crystal  space group  system  theory  electronic heat capacity coefficient γ [mJ/(mol K²)]  measured
tetragonal PdAu₂In intermetallic  #123  -  PBEsol+DMFT  3.772  -
monoclinic Zr₂TiC₂ (zirconium titanium carbide)  #12  (010) slab, 9.3 Å film  PBEsol+DMFT  6.040  -
cubic CrIr₃ intermetallic  #221  -1.5% biaxial strain in the (110) plane  PBEsol+DMFT  16.200  -
tetragonal TaPd₂Zn intermetallic  #123  -  PBEsol+DMFT  4.124  -
tetragonal Sc₅CoGa₄ intermetallic  #123  -3% biaxial strain in the (001) plane  PBEsol+DMFT  16.91  -
V2S  P4/nmm  sheet, 1 layer  PBEsol+DMFT  7.983  -
cubic Ru₆PtPd intermetallic  #225  on the lattice of Fe6PtPd  PBEsol+DMFT  22.664  -
monoclinic Co₅Pt₂ intermetallic  #12  (100) slab, 8.0 Å film  PBEsol+DMFT  270.41  -
Mn2Fe2Co  Cm  -  PBEsol+DMFT  38.985  -
cubic PdC₂ (palladium carbide)  #205  -  PBEsol+DMFT  2.025  -
YFe2Ge2  I4/mmm  +1.5% biaxial strain in the (001) plane  PBEsol+DMFT  17.540  unstrained YFe2Ge2 (I4/mmm): Sommerfeld coefficient 100 mJ/(mol K²) (roughly)
tetragonal MnYSiN  #129  -  PBEsol+DMFT  24.836  -
monoclinic Cu₂MoSe₄ (copper molybdenum selenide)  #5  -  PBEsol+DMFT  2.660  -
tetragonal Rh₂SrSiGe  #107  -  PBEsol+DMFT  3.455  -
TaTi2W3  P4/mmm  -  PBEsol+DMFT  21.198  -
V2O  P-3m1  -  PBEsol+DMFT  6.786  -
monoclinic V₈CrFe₃ intermetallic  #12  on the lattice of V8CrW3  PBEsol+DMFT  56.81  -
hexagonal Ti₄C₂GeCd  #187  -  PBEsol+DMFT  8.040  -
orthorhombic ordered Ta₀.₇₅Nb₀.₂₅C  #42  -  PBEsol+DMFT  4.076  -
hexagonal Sc₆FeSe₂ (scandium iron selenide)  #189  -  PBEsol+DMFT  21.906  -
trigonal ordered WVS₀.₅Se₃.₅  #156  on the lattice of W2Mo2SSe7  PBEsol+DMFT  15.150  -
TaTiSiC3  P3m1  -  PBEsol+DMFT  5.946  -
trigonal Rh₂Co intermetallic  #164  -  PBEsol+DMFT  27.492  -
monoclinic PtMoSe₃Te  #8  -  PBEsol+DMFT  12.540  -